DFT results

monoclinic Co5RhSe12 (cobalt rhodium selenide) (C2/m, #12); r2SCAN+rVV10; E_hull 80 meV/atom; cohesive energy of the solid 3.82 eV per atom; density of states at the Fermi energy 0.53 per eV per atom; band value of the electronic specific heat coefficient 22.5 mJ/(mol K²); mass density 6.71 g cm⁻³
orthorhombic intermetallic Ti3Co3RuAl (C2221, #20); PBEsol+DMFT; Sommerfeld coefficient γ 29.760 mJ/(mol K²)
rhombohedral BiAlB2O6 (R-3, #148), temperature: 300; self-consistent phonons (a learned potential corrected by r2SCAN, on DFT's structure as the potential relaxed it when warm); vibrational contribution to the free energy at room temperature by SCPH with an interatomic potential corrected to the r2SCAN level 79.0 meV/atom; S_vib (300 K, SCPH, r2SCAN-corrected MLIP) 149 J/(mol K); SCPH stabilisation temperature with a machine-learned force field corrected to the r2SCAN level 0.0 K; anharmonicity score at room temperature for classical nuclei from SCPH with an r²SCAN-corrected ML potential 0.18
B20 manganese monosilicide (MnSi); PBEsol+DMFT; Sommerfeld coefficient γ 12.780 mJ/(mol K²) [measured: Sommerfeld coefficient 36 mJ/(mol K²) (from C/T extrapolated to 0 K)]
hexagonal BiZr4SbAs2 (P-6m2, #187); r2SCAN; E_hull 0.0 meV/atom; cohesive energy of the solid 5.22 eV per atom; density of states at the Fermi energy 0.28 per eV per atom; band value of the electronic specific heat coefficient 5.28 mJ/(mol K²); mass density 7.71 g cm⁻³; SOC-corrected formation energy -1.048 eV per atom
B20-type manganese monogermanide (MnGe), uniaxially strained by -1.5% along [001]; PBEsol+DMFT; Sommerfeld coefficient γ 19.166 mJ/(mol K²) [measured: unstrained MnGe (P213): Sommerfeld coefficient 16 mJ/(mol K²)]
cubic intermetallic MgRuPdIn (F-43m, #216); PBEsol+DMFT; Sommerfeld coefficient γ 5.320 mJ/(mol K²)
hexagonal intermetallic ScNiSn (P63mc, #186); PBEsol+DMFT; Sommerfeld coefficient γ 9.159 mJ/(mol K²)
La3Cu4Zn4 (Immm); r2SCAN; E_hull 30 meV/atom; cohesive energy of the solid 3.29 eV per atom; density of states at the Fermi energy 0.61 per eV per atom; band value of the electronic specific heat coefficient 15.7 mJ/(mol K²); mass density 6.97 g cm⁻³
antiperovskite Ca3NBi (Pm-3m); PET-OMAD-S (machine-learned potential); mean linear thermal expansivity at room temperature 15.60 10⁻⁶/K; heat-capacity-weighted average of the mode Grüneisen parameters at room temperature 1.615; isobaric heat capacity at room temperature 116.70 J/(mol K); S(298.15 K) 160.60 J/(mol K)
trigonal CsW3Cl9 (cesium tungsten chloride) (P-3, #147); r2SCAN+U+rVV10; vib. entropy (50 K) 68 J/(mol K); vib. entropy (100 K) 170 J/(mol K); vib. entropy (200 K) 335 J/(mol K); vib. entropy (298 K) 451 J/(mol K); vib. entropy (600 K) 668 J/(mol K); vib. entropy (1000 K) 832 J/(mol K)
Ti2Te (Cmcm); r2SCAN; E_hull 145 meV/atom; cohesive energy of the solid 4.33 eV per atom; density of states at the Fermi energy 0.60 per eV per atom; band value of the electronic specific heat coefficient 4.26 mJ/(mol K²); mass density 6.78 g cm⁻³; SOC-corrected formation energy -0.438 eV per atom
cubic Ni7Ge (nickel germanide) (Fm-3m, #225), (001) biaxial strain, ε_∥ = +3.6%, ε_⊥ = 0; PBEsol+DMFT; Sommerfeld coefficient γ 99.20 mJ/(mol K²)
monoclinic Sr2CaRhO6 (strontium calcium rhodium oxide) (P21/c, #14); r2SCAN; vib. entropy (50 K) 17 J/(mol K); vib. entropy (100 K) 62 J/(mol K); vib. entropy (200 K) 153 J/(mol K); vib. entropy (298 K) 228 J/(mol K); vib. entropy (600 K) 383 J/(mol K); vib. entropy (1000 K) 506 J/(mol K)
MoIn4 (Im-3m); r2SCAN; E_hull 0.0 meV/atom; cohesive energy of the solid 3.10 eV per atom; density of states at the Fermi energy 0.07 per eV per atom; band value of the electronic specific heat coefficient 0.80 mJ/(mol K²); mass density 7.18 g cm⁻³
Ag5In6 (C2/m); r2SCAN; E_hull 71 meV/atom; cohesive energy of the solid 2.60 eV per atom; density of states at the Fermi energy 0.34 per eV per atom; band value of the electronic specific heat coefficient 8.8 mJ/(mol K²); mass density 8.55 g cm⁻³
tetragonal Ga2SbBi (I-42d, #122); PET-OMAD-S (machine-learned potential); softest optical mode frequency at q = 0 (negative if unstable) 37.43 1/cm; mean linear thermal expansivity at room temperature 5.927 10⁻⁶/K; heat-capacity-weighted average of the mode Grüneisen parameters at room temperature 0.578; isobaric heat capacity at room temperature 96.44 J/(mol K); S(298.15 K) 172.56 J/(mol K)
monoclinic AuO (gold oxide) (C2/c, #15); r2SCAN; heat capacity C_v at 50 K 12.6 J/(mol K); heat capacity C_v at 100 K 22.0 J/(mol K); heat capacity C_v at 200 K 33.4 J/(mol K); heat capacity C_v at 298 K 39.8 J/(mol K); heat capacity C_v at 600 K 46.8 J/(mol K); heat capacity C_v at 1000 K 48.8 J/(mol K)
monoclinic intermetallic Ti3Ni2Rh2 (C2/m, #12); r2SCAN; E_hull 84 meV/atom; cohesive energy of the solid 5.47 eV per atom; density of states at the Fermi energy 0.74 per eV per atom; band value of the electronic specific heat coefficient 12.18 mJ/(mol K²); mass density 8.11 g cm⁻³
monoclinic CrV2Te6 (chromium vanadium telluride) (C2/m, #12); r2SCAN+rVV10; E_hull 86 meV/atom; cohesive energy of the solid 3.59 eV per atom; density of states at the Fermi energy 0.47 per eV per atom; band value of the electronic specific heat coefficient 10.08 mJ/(mol K²); mass density 6.52 g cm⁻³; SOC-corrected formation energy -0.406 eV per atom
SrMgAu2Al (I-4m2); r2SCAN; E_hull 7 meV/atom; cohesive energy of the solid 3.46 eV per atom; density of states at the Fermi energy 0.52 per eV per atom; band value of the electronic specific heat coefficient 6.10 mJ/(mol K²); mass density 7.88 g cm⁻³; SOC-corrected formation energy -0.697 eV per atom
tetragonal PrRhSi (praseodymium rhodium silicide) (P4/nmm, #129); PBEsol+DMFT; Sommerfeld coefficient γ 5.544 mJ/(mol K²)
orthorhombic intermetallic CaAgAl (Imma, #74); r2SCAN; E_hull 0.0 meV/atom; cohesive energy of the solid 3.19 eV per atom; density of states at the Fermi energy 0.42 per eV per atom; band value of the electronic specific heat coefficient 3.00 mJ/(mol K²); mass density 4.58 g cm⁻³
Ca2Au7In (P-4m2); r2SCAN; E_hull 52 meV/atom; cohesive energy of the solid 3.57 eV per atom; density of states at the Fermi energy 0.31 per eV per atom; band value of the electronic specific heat coefficient 7.2 mJ/(mol K²); mass density 12.06 g cm⁻³; SOC-corrected formation energy -0.517 eV per atom
orthorhombic intermetallic WNiRh (Amm2, #38), (1,1) superlattice; PBEsol+DMFT; Sommerfeld coefficient γ 6.003 mJ/(mol K²)
monoclinic Y8C4Bi (C2/m, #12); r2SCAN; E_hull 67 meV/atom; cohesive energy of the solid 5.52 eV per atom; density of states at the Fermi energy 0.42 per eV per atom; band value of the electronic specific heat coefficient 12.9 mJ/(mol K²); mass density 5.51 g cm⁻³; SOC-corrected formation energy -0.461 eV per atom
TaMoC2 (R3m); PBEsol+DMFT; Sommerfeld coefficient γ 3.664 mJ/(mol K²)
hexagonal ZrCrGe (zirconium chromium germanide) (P-62m, #189); r2SCAN; E_hull 59 meV/atom; cohesive energy of the solid 4.90 eV per atom; density of states at the Fermi energy 0.46 per eV per atom; band value of the electronic specific heat coefficient 3.27 mJ/(mol K²); mass density 7.05 g cm⁻³
orthorhombic intermetallic Pd8InBi2 (Immm, #71); r2SCAN; E_hull 25 meV/atom; cohesive energy of the solid 3.94 eV per atom; density of states at the Fermi energy 0.33 per eV per atom; band value of the electronic specific heat coefficient 8.6 mJ/(mol K²); mass density 11.8 g cm⁻³; SOC-corrected formation energy -0.295 eV per atom
tetragonal intermetallic Ca2InSn (P4/mmm, #123); r2SCAN; E_hull 82 meV/atom; cohesive energy of the solid 3.07 eV per atom; density of states at the Fermi energy 0.45 per eV per atom; band value of the electronic specific heat coefficient 4.24 mJ/(mol K²); mass density 4.60 g cm⁻³; SOC-corrected formation energy -0.618 eV per atom
TiIrSe4 (C2/m); r2SCAN+rVV10; E_hull 85 meV/atom; cohesive energy of the solid 4.66 eV per atom; density of states at the Fermi energy 0.47 per eV per atom; band value of the electronic specific heat coefficient 6.60 mJ/(mol K²); mass density 7.25 g cm⁻³; SOC-corrected formation energy -0.777 eV per atom
Nb12IrGa3 (Pmmm); r2SCAN; E_hull 17 meV/atom; cohesive energy of the solid 6.12 eV per atom; density of states at the Fermi energy 0.96 per eV per atom; band value of the electronic specific heat coefficient 36.3 mJ/(mol K²); mass density 9.18 g cm⁻³; SOC-corrected formation energy -0.320 eV per atom